Computed values

Calculations on C17H14FNO3 [P21, No. 4] with r2SCAN+rVV10 yield a volume per atom of 10 Å³/atom.

With r2SCAN, we obtain for the Hf-Co compound Hf3Co [Cmcm, No. 63] a volume per atom of 19 Å³/atom.

With PBEsol, we obtain for AsLaTe [Pnma, No. 62] a volume per atom of 28 Å³/atom. When AsLaTe (Pnma) is measured, the volume is 28.05 Å³/atom (153 K, diffraction).

With PBEsol, we obtain for Rb3NiH6 [Fm-3m] a volume per atom of 16 Å³/atom.